{"formula": "akimotoite (MgSiO3)", "sg": "R-3", "case": "+0.75% uniaxial strain along [1-100]", "experiment": "unstrained MgSiO3 (enstatite, Pbca): band gap = 8.8 eV (300 K, normal-incidence specular reflectance)", "xc": "M06", "theoretical minimum direct band gap [eV]": 9.213}
{"formula": "K₂TeBr₄I₂", "sg": "I4/m", "case": "in the Rb₂TeBr₄I₂ lattice", "xc": "LDA", "theoretical minimum direct band gap [eV]": 2.057}
{"formula": "Be₂SSe", "sg": "I-42d", "case": "ε = +1.6% along [100], all other strain components zero", "xc": "RS-DDH", "theoretical minimum direct band gap [eV]": 3.909}
{"formula": "GeP", "sg": "R3m", "case": "in the SiP lattice", "experiment": "unstrained GeP (C2/m): band gap = 0.9 eV", "xc": "r²SCAN+rVV10", "remark": "doubtful: the gap is so narrow that the bands may be crossed or inverted", "theoretical minimum direct band gap [eV]": 2.151}
{"formula": "InGa₃TeSe₃", "sg": "Cm", "case": "atomically thin sheet, 2 layers thick", "xc": "r²SCAN+D3(BJ)", "theoretical minimum direct band gap [eV]": 1.326}
{"formula": "Hg₄ZnSe₄Te (010)", "sg": "Imm2", "case": "8.7 Å slab", "xc": "HSE", "theoretical minimum direct band gap [eV]": 1.208}
{"formula": "LuTaO4", "sg": "C2/m", "case": "(001) surface, 13.4 Å film", "xc": "GGA-PBEsol", "theoretical minimum direct band gap [eV]": 3.964}
{"formula": "MgBi₂O₆", "sg": "C2/m", "experiment": "MgBi2O6 (trirutile, P42/mnm): band gap = 1.61 eV", "xc": "HISS+SOC", "theoretical minimum direct band gap [eV]": 2.676}
{"formula": "Ga2Al2BP5", "sg": "R3m", "case": "+1.5% biaxial strain in the (10-10) plane, other dimensions held", "xc": "HSE", "theoretical minimum direct band gap [eV]": 1.538}
{"formula": "CaS2", "sg": "C2/c", "xc": "TM", "theoretical minimum direct band gap [eV]": 1.603}
{"formula": "Sr₂PtO₄", "sg": "Imma", "case": "in the Ca₂PtO₄ lattice", "xc": "HSE", "theoretical minimum direct band gap [eV]": 3.050}
{"formula": "BaSrZr2O6", "sg": "R3m", "case": "at 20 GPa", "xc": "HISS+SOC", "remark": "doubtful: the cell's symmetry or starting geometry may have kept it from a lower structure", "theoretical minimum direct band gap [eV]": 5.871}
{"formula": "Cs₄Na₂AsP", "sg": "P-6m2", "xc": "M08-HX", "theoretical minimum direct band gap [eV]": 2.157}
{"formula": "GaSiO₃", "sg": "P-31m", "xc": "HSE", "theoretical minimum direct band gap [eV]": 5.416}
{"formula": "AlGa₂NAs₂", "sg": "Imm2", "xc": "HSE", "theoretical minimum direct band gap [eV]": 0.398}
{"formula": "CaF₂", "sg": "Fm-3m", "case": "[110], [001] shear strain component = +2.25%", "experiment": "unstrained CaF2 (fluorite, Fm-3m): smallest direct gap = 11.7 eV (single crystal, Γ15-Γ1 interband transition, above exciton peak, reflection spectra)", "xc": "DD-r²SCANH", "theoretical minimum direct band gap [eV]": 13.02}
{"formula": "B1 BaO", "case": "+1% (110) biaxial strain", "experiment": "unstrained BaO (NaCl type, Fm-3m): smallest direct gap = 3.98 eV (single crystal, 2 K, direct gap at X point)", "xc": "WC", "theoretical minimum direct band gap [eV]": 1.891}
{"formula": "BiSb5SeTe8", "sg": "Cm", "case": "sheet, 1 layer", "xc": "PBEsol+D3(BJ)", "theoretical minimum direct band gap [eV]": 0.834}
{"formula": "Li₂TiN₂", "sg": "P-3m1", "xc": "r²SCAN0", "theoretical minimum direct band gap [eV]": 3.580}
{"formula": "Mg2ZnO3", "sg": "Cmc21", "case": "(100) surface, 14.7 Å film", "xc": "HSEsol", "theoretical minimum direct band gap [eV]": 4.071}
{"formula": "GaAl3N4", "sg": "P-43m", "experiment": "Al0.75Ga0.25N (alloy, wurtzite, P63mc): band gap = 5.25 eV (film, 300 K, deep-UV photoluminescence)", "xc": "GW (G0W0 from PBE)", "theoretical minimum direct band gap [eV]": 4.759}
{"formula": "AgTlGeF₆", "sg": "P312", "case": "-1.5% (0001) biaxial strain", "xc": "GGA-PBEsol", "theoretical minimum direct band gap [eV]": 2.835}
{"formula": "beta-B2O3", "sg": "Cmc21", "case": "(010) surface, 6.9 Å film", "xc": "HISS", "theoretical minimum direct band gap [eV]": 9.538}
{"formula": "HgZn₄S₃Te₂ (010)", "sg": "Cm", "case": "8.1 Å slab", "xc": "HISS", "theoretical minimum direct band gap [eV]": 2.985}
{"formula": "InAl₃P₃As", "sg": "Pmm2", "xc": "LDA", "theoretical minimum direct band gap [eV]": 1.410}
{"formula": "Bi₂Ti₄O₁₁", "sg": "C2/m", "xc": "AM05", "theoretical minimum direct band gap [eV]": 2.525}
{"formula": "SO2", "sg": "Aea2", "case": "-0.8% uniaxial strain along [100]", "xc": "r²SCAN", "theoretical minimum direct band gap [eV]": 3.769}
{"formula": "C2H2O4", "sg": "P21/c", "xc": "HSE06+D3(BJ)", "theoretical minimum direct band gap [eV]": 5.332}
{"formula": "CNH₆F", "sg": "R3m", "case": "+0.5% (0001) biaxial strain", "xc": "HSE06+D3", "theoretical minimum direct band gap [eV]": 8.469, "E_strain [meV atom⁻¹]": 0.004, "average in-plane stress (σxx + σyy)/2 (tensile > 0) [GPa]": 0.238}
{"formula": "Sr₃S₂Te", "sg": "P-3m1", "xc": "HSE", "theoretical minimum direct band gap [eV]": 3.020}
{"formula": "Ba₂TiS₃Se (010)", "sg": "Immm", "case": "7.3 Å slab", "xc": "HISS", "theoretical minimum direct band gap [eV]": 1.292}
{"formula": "ZnHfF₆", "sg": "P-31c", "xc": "HSE", "theoretical minimum direct band gap [eV]": 8.715}